Calculated properties

According to RPBE, perovskite rubidium manganese trifluoride has a static relative permittivity of 11.9. Measurements on it find a static permittivity of 7.1 (single crystal, infrared reflectivity at room temperature). According to r²SCAN and HSE06, TiCuLa2O6 [P21/c, no. 14] has a static relative permittivity of 35.4.